Formula	Space group	System	Method	Remark	Result	observed
Zn3(BO3)(PO4)	Cm	-	r2SCAN	-	hole effective mass along b 1.3 m0; m* of holes at 7° from the a-axis 2.8 m0; hole effective mass m_h* at 7° from the (001) normal 5.9 m0	-
Ir₂Ni₅Co₂	P1̄, #2	-	r2SCAN	-	EFG V_zz (Co) -2.27 ×10²¹ V/m²; modulus of the cobalt nuclear quadrupole coupling e²Qq/h 23.1 MHz; maximum cobalt nuclear quadrupole resonance (NQR) frequency 4.88 MHz	-
Al₃InN₂P₂	P3m1, #156	-	PET-OMat-S (machine-learned potential)	-	lowest optical-branch frequency at the BZ center (negative for an imaginary mode) 59.60 cm^-1	-
In3AlN3Sb	P3m1	-	PET-OMat-S (machine-learned potential)	-	elastic constant C11 141.8 GPa; elastic constant C12 67.52 GPa; elastic constant C13 18.73 GPa; elastic constant C33 71.10 GPa; elastic constant C44 -4.86 GPa	-
amorphous Sn74Hf26 oxide	-	-	r2SCAN+rVV10	a learned potential made the glass	amorphous limit of thermal conductivity (Cahill–Pohl) at 300 K 0.94 W/mK; high-temperature minimum thermal conductivity (Cahill model) 1.0 W/mK; P-wave velocity V_P 4.91 km s⁻¹; v_T 2.63 km s⁻¹	-
Ni₇UO₁₆B₄	Pnnm, #58	-	r2SCAN+U	-	electron effective mass for density of states calculations 12 m0; effective conduction band density of states (300 K) 1e+21 per cm³; energy separation to the next conduction band of the same spin 0.07 eV; m_h* 9.1 m0; hole DOS effective mass 7.8 m0; VB effective density of states at 300 K 5.5e+20 per cm³	-
germanium phosphide	Cmc2₁, #36	-	HSE06	-	calculated band gap 1.41 eV	GeP (C2/m): band gap = 0.9 eV
Cu₄HfSc	P4/mmm, #123	-	r2SCAN	-	small-sphere absorption in water over the 400–700 nm range 14 μm²/μm³; small-sphere absorption in water over the 700–1350 nm range 5.6 μm²/μm³	-
Ga₃Rh₄Zr	R3̄m, #166	+2% biaxial strain in the (0001) plane	PET-MAD-S 1.6 (machine-learned potential)	-	E(ε) − E(0) 9.335 meV/atom; avg. in-plane stress (+ = tension) 5.040 GPa	-
AlLaTeSe	Pm, #6	1 + 1 superlattice	r2SCAN	-	Debye temperature (elastic) 255.8 K	-
TiCr₂La₂BaO₉	Cmmm, #65	-	r2SCAN+U	-	calculated smallest direct band-gap energy E_g,dir 2.32 eV	-
CdMgSeS	P3m1, #156	-	r2SCAN+rVV10 and r2SCAN	signs depend on the cell's orientation	piezoelectric polarisation per unit strain, e15 0.16 C/m2; piezoelectric polarisation per unit strain, e22 -0.07 C/m2; piezoelectric polarisation per unit strain, e31 0.22 C/m2; piezoelectric polarisation per unit strain, e33 -0.45 C/m2	-
Mo₂V₂C₃	C2/m, #12	-	r2SCAN	-	EFG V_zz (V) -0.71 ×10²¹ V/m²; quadrupole asymmetry parameter for vanadium 0.77; modulus of the vanadium nuclear quadrupole coupling e²Qq/h 0.886 MHz; maximum vanadium nuclear quadrupole resonance (NQR) frequency 0.178 MHz; EFG V_zz (Mo) -3.85 ×10²¹ V/m²; quadrupole asymmetry parameter for molybdenum 0.27	-
CsAu3Se2	P-3m1	-	GW (G₀W₀@r2SCAN)	-	calculated smallest direct band-gap energy E_g,dir 3.11 eV; spectral weight of the quasiparticle peak at the VBM 0.77; renormalisation factor Z at the conduction-band minimum 0.81; calculated band gap with SOC 2.69 eV; calculated SOC-corrected minimum direct gap 2.77 eV	-
Nb₂PS₁₀	P2₁2₁2, #18	Se_S defect, site 4c at 0.17 0.11 0.6, in the growth that favours it most	r2SCAN+rVV10 with HSE06 band edges	-	formation energy with the Fermi level at midgap 0.17 eV	-
Mg3Cd2ZnS6	P3m1	-	PBEsol	doubtful	phonon thermal conductivity along the c-axis at 300 K 3.847 W/mK	-
Tl₂Ag₃P₃O₁₂	C2/c, #15	-	r2SCAN	-	first-neighbor distance r(P–O) 1.52 Å; first-neighbor distance r(Tl–O) 2.17 Å; first-neighbor distance r(Ag–O) 2.43 Å	-
IrNi₄Co	P1̄, #2	-	r2SCAN	-	quadrupole asymmetry parameter for cobalt 0.94	-
amorphous silicon-nitrogen-oxygen (74 at.% Si, 17 at.% N and 9 at.% O, density 2.383 g/cm³)	-	-	r2SCAN+rVV10	a learned potential made the glass; this method failed its lab check; its conductivities tend to be low	thermal conductivity at 300 K from Allen-Feldman theory 0.751 W/mK; α(300 K) 0.432 mm²/s	-
CrY₂K₃Se₆	C2/m, #12	-	r2SCAN+rVV10	-	VB effective density of states at 300 K 2.6e+19 per cm³; spacing between the uppermost valence band and the next one of like spin 0.00 eV; energy spacing ΔE between the α- and β-spin valence-band tops 0.05 eV	-
C₄H₆N₈S₂	P2₁/c, #14	V_C defect, site 4e at 0.4 0.07 0.14	r2SCAN+rVV10 with HSE06 band edges	-	(0/1-) thermodynamic transition level above the valence band edge 3.57 eV; (0/1-) thermodynamic transition level below the conduction band edge 0.99 eV; (1-/2-) thermodynamic transition level above the valence band edge 4.00 eV; (1-/2-) thermodynamic transition level below the conduction band edge 0.56 eV	-
lanthanum trifluoride	P6₃/mmc, #194	hole transport	HSE06+SOC	-	max. power factor/τ (T = 300 K) 13 ×10¹⁰ W/(m K² s); max. power factor/τ (T = 600 K) 34 ×10¹⁰ W/(m K² s); max. power factor/τ (T = 900 K) 50 ×10¹⁰ W/(m K² s)	-
Ar (100) (Fm3̄m)/Si (100) (Fd3̄m), coincidence cell 2	-	-	r2SCAN+rVV10	-	separation work 0.0935 J/m2; shortest interatomic distance across the interface 3.54 Å; dipole-induced potential shift at the interface -0.233 eV	-
Cs3CdMn2Cl9	P-3m1	-	r2SCAN+U+rVV10	-	first-neighbor distance r(Mn–Cl) 2.53 Å; first-neighbor distance r(Cd–Cl) 2.62 Å; first-neighbor distance r(Cs–Cl) 3.62 Å	-
ScYPt2	P4/mmm	-	HSEsol+SOC	-	density of states within about 0.2 eV of the Fermi energy 0.452 states/eV per atom; average band velocity magnitude at E_F 7.648 10⁵ m/s	-
Zn₃BeS₄	R3m, #160	+2.4% uniaxial strain along [1-100], other dimensions held	PET-OMat-S (machine-learned potential)	-	E(ε) − E(0) 4.074 meV/atom; applied uniaxial stress (σ > 0 for tension) 2.837 GPa	-
cubic Laves phase Au₂Na	-	(100) facet, 2 Au termination above Na	r2SCAN	-	WF 4.34 eV	-
VYS₃	Pnma, #62	-	r2SCAN	-	mean vibrational frequency 213 cm^-1; Debye temperature from the mean phonon frequency 409 K; largest phonon DOS gap 0 cm^-1; ZPE 39.7 meV/atom; c_V(298 K) 0.479 J g⁻¹ K⁻¹	-
BiSb3Te6	Cm	-	r2SCAN+rVV10 and r2SCAN	signs depend on the cell's orientation	piezoelectric polarisation per unit strain, e31 0.09 C/m2; piezoelectric polarisation per unit strain, e32 -0.20 C/m2; piezoelectric polarisation per unit strain, e33 0.28 C/m2; piezoelectric polarisation per unit strain, e35 -0.22 C/m2	-
diamond cubic silicon	Fd3̄m, #227	(111) facet, Si termination above Si	r2SCAN	-	surface formation energy 1.77 J/m2	surface energy = 1.23 J/m² (diamond, single crystal, (111) face)
PdHf₆Ge₂	P6̄2m, #189	-	r2SCAN	-	CIE L* 78; CIELAB a* 2; CIE 1976 b* coordinate 4; C*_ab 4	-
InYI₆	C2, #5	atomically thin sheet, 2 layers	r2SCAN+D3(BJ)	-	surface ionization energy 6.72 eV	-